First-principles data

TiVSe2 (P-3m1) | r²SCAN | formation energy from the elements: -1.13 eV/atom
ordered Sr0.5Ca1.5ZnN2 (Amm2) | GGA-PBEsol (remark: doubtful) | orientationally averaged electronic relative permittivity εr,∞: 6.500 | long-wavelength refractive index n∞ averaged over polarisation directions: 2.550
α-Ca | GGA-PBE | atomic volume: 42.1 Å3/atom [experiment: volume 43.63 Å³/atom (299 K, diffraction)]
Hf3C2As (P63/mmc), wavelength: 633, thickness: 10 | GGA-PBEsol | colour coordinate b*: 8 | CIELAB chroma: 9 | solar absorptance of a flat surface: 47 % | luminous transmittance in daylight (10 nm film): 27 % | spectral bandwidth of optical hyperbolicity: 0.00 eV | difference in %R between polarizations (λ = 633 nm): 7 points
purple plague (AuAl2), (111) face, 3.5 Å thick film | MS2 (remark: doubtful: it includes the strain energy of another functional's geometry) | specific surface energy: 1.05 J m⁻²
AgTaS3 (Cmcm) | r2SCAN+rVV10 | calculated band gap: 0.00 eV
Li4ZnGaAl2 (P-4m2) | r²SCAN | calculated band gap: 0.00 eV
K2PdI3Cl (Amm2) | r2SCAN+rVV10 | atomic volume: 36.4 Å3/atom
LiCoFeF6 (P321) | r2SCAN+U | maximum local magnetic moment: 4.09 Bohr magnetons | μ0M: 0.24 T | energy of the lowest non-ferromagnetic order relative to the ferromagnetic state: -48 meV per magnetic atom
SrZnSi2 (Cmcm) | PBEsol with the coupling to phonons | linear specific heat coefficient: 3.89 mJ/(mol K²)
defect chalcopyrite HgGa2S4(100) | HSE06, with the vacuum from r2SCAN+rVV10 | HSE06 ionization potential of the most stable surface: 7.51 eV | E_vac − EC (HSE06): 4.81 eV
Cu2FeS6 (Pnnm) | GGA-PBE | atomic volume: 15.8 Å3/atom
orthorhombic NaTaO3 (Pnma) | r²SCAN | density ρ: 7.15 g/cm³ | energy relative to competing phases: -57 meV/atom | cohesive energy (E_coh): 6.41 eV/atom [experiment: density 7.127 g/cm³ (single crystal)]
ordered RuGe0.5Si0.5 (P4/mmm) | GGA-PBE | formation energy from the elements: -0.36 eV/atom
LiLuS2 (I41/amd) | r2SCANh | formation energy from the elements: -2.12 eV/atom
CrNiSi2 (P21) | r²SCAN | maximum local magnetic moment: 0.37 Bohr magnetons | μ0M: 0.00 T | absolute spin polarisation at the Fermi level: 0.0 % | energy of the lowest non-ferromagnetic order relative to the ferromagnetic state: -45.4 meV per magnetic atom
K2PdC2 (P-3m1), uniaxial [0001] strain of +1.5%, laterally clamped | GLLB-SC (remark: doubtful) | orientationally averaged effective hole mass (harmonic average): 0.878 m0
KBr2Cl (P213) | r²SCAN | net spin moment: 0.00 μB per atom
rocksalt BaS (Fm-3m), biaxially strained by +1% in the (001) plane | GGA-PBEsol | ν_VRH: 0.255 | longitudinal wave velocity of the polycrystalline aggregate: 4.213 km s⁻¹ | transverse wave speed cT in a polycrystalline solid: 2.417 km s⁻¹ | Debye temperature (elastic): 250.7 K
Ag2CuRu (P3m1) | GGA-PBEsol | C13: 100.6 GPa | C33: 259.1 GPa | C44: 40.16 GPa | intraband plasma frequency ωp (isotropic average): 5.982 eV | ħω_p,ab: 6.362 eV | Drude plasma energy ħω_p along the c axis: 5.140 eV
GdNiAl4 (Cmcm) | r²SCAN | density ρ: 5.22 g/cm³ | energy relative to competing phases: -1 meV/atom | cohesive energy (E_coh): 4.41 eV/atom | density of states at the Fermi level: 0.32 per eV per atom
ErGa2 (P6/mmm) | GGA-PBE (remark: 4f moments left out) | net spin moment: 0.00 μB per atom
IrCuAl2 (P4/mmm) | PET-OMat-S (machine-learned potential) | lowest zone-center optical phonon frequency (negative if imaginary): 111.8 1/cm
double perovskite NiMnIn2O6 | r2SCAN+U | atomic volume: 10.4 Å3/atom